First-principles data

Q: What does r2SCAN give for alpha-IrSn₄?
A: The volume per atom is 23 Å3/atom.
In experiments on IrSn4 (I41/acd), the volume is 22.66 Å³/atom (diffraction).

Q: What does r2SCAN give for Ta4CoNi [I422]?
A: The interband part of Im ε(ω) at a photon energy of 0.5 eV is 71, the interband part of Im ε(ω) at a photon energy of 0.75 eV is 57, the interband part of Im ε(ω) at a photon energy of 1 eV is 50, the interband part of Im ε(ω) at a photon energy of 1.25 eV is 43, the interband part of Im ε(ω) at a photon energy of 1.5 eV is 39 and the interband part of Im ε(ω) at a photon energy of 2 eV is 26.

Q: What does r2SCAN+D3(BJ) give for In₂S₃ [Cm]?
A: The a is 6.676 Å, the b-axis length is 3.780 Å, the unit cell dimension c is 9.313 Å, the theoretical density is 4.753 g/cm^3, the average nearest-neighbor distance ⟨d_NN⟩ is 2.517 Å and the average bond length from S to its 3 closest atoms is 2.564 Å.
As measured, In2S3 (I41/amd) has a density of 4.63 g/cm³.

Task: estimate the r2SCAN result for SrSc₄Cu₅ [P4/mmm].
Answer: wavelength of the dip in R(λ) 480 nm and reflectivity at the bottom of the spectral dip 31 %

Q: What does r2SCAN give for Rb3TcH8 [I-42m]?
A: The in-plane (ab) hole effective mass is 19 m_0 and the effective mass of holes in the c direction is 18 m_0.

Task: estimate the r2SCAN result for Cu2MgSiSe3S [Pmn21].
Answer: heat of formation -0.7 eV/atom

Task: estimate the r2SCAN result for LuCoGe [Pnma].
Answer: g(E_F) 0.36 per eV per atom

Q: What does r2SCAN give for MoPt₃ [I4/mmm]?
A: The theoretical bandgap is 0.0 eV.

Q: What does r2SCAN give for TaPd₅Pt₂ [Pbam]?
A: The R at λ = 450 nm is 61 %, the R at λ = 550 nm is 64 %, the R at λ = 633 nm is 66 % and the R at λ = 650 nm is 66 %.

Task: estimate the r2SCAN result for BaEuAl4O8 [P-31m].
Answer: volume per atom 14 Å3/atom

Task: estimate the r2SCAN result for Ba₃Pd₂Ag₄ [C2/m].
Answer: V_zz(Pd) 6.99 ×10²¹ V/m², asymmetry parameter of the electric field gradient at Pd 0.01, Pd quadrupolar coupling constant C_Q (absolute value) 112 MHz and highest nuclear quadrupole resonance frequency of palladium 33.5 MHz

Task: estimate the r2SCAN, with independent particles result for Ca₂IrO₃ [Immm].
Answer: Im(ñ) of the film at 193 nm 0.78, Re(ñ) of the film at 193 nm 2.27 and thickness for OD 3 at 193 nm 133 nm

Q: What does PET-MAD-S 1.6 (machine-learned potential) give for FeRu₃Ga₁₂ [Amm2] ((001) biaxial strain, ε = +3.6%)?
A: The lowest ω_opt(Γ) (< 0 if imaginary) is 60.55 cm-1.

Task: estimate the r2SCAN result for AuHfN [R-3m].
Answer: real part of the dielectric function at 633 nm 20 and optical dielectric constant (imaginary part, 633 nm) 25

Q: What does an estimate of Ce³⁺'s light (PBEsol ΔSCF and a learned potential's force constants, scaled to measurement) give for Y₃Sc₂Al₃O₁₂ garnet?
A: The est. Ce(III) 5d-to-4f transition energy in emission is 2.52 eV.

Task: estimate the r2SCAN+rVV10 result for CuGaTeSe [Cc].
Answer: theoretical density 5.84 g/cm^3, E_compound − E_competing phases 14 meV/atom and crystal binding energy relative to isolated atoms 3.51 eV/atom